Simulation summary

At the PET-OMat-S (machine-learned potential) level, B2 IrAl (Pm-3m) (-1% biaxial strain parallel to (001)) shows a lowest q = 0 optical phonon frequency ν_opt (minus sign if imaginary) of 282.5 cm⁻¹. At the hybrid DFT (HSE06) level, cubic Ar2YInF6 (Fm-3m) shows a magnetic moment per atom of 0.00 μ_B/atom. According to DFT (r2SCAN), ZrSn2O6 (P42/mnm) has a formation energy from the elements of -2.45 eV atom⁻¹. According to DFT (PBE), cubic BAs (F-43m) (+1.6% [001] uniaxial strain) has a computed lowest direct bandgap of 3.218 eV. In the lab, unstrained BAs (zinc blende, F-43m) shows a smallest direct gap of 4.12 eV (300 K, spectroscopic ellipsometry).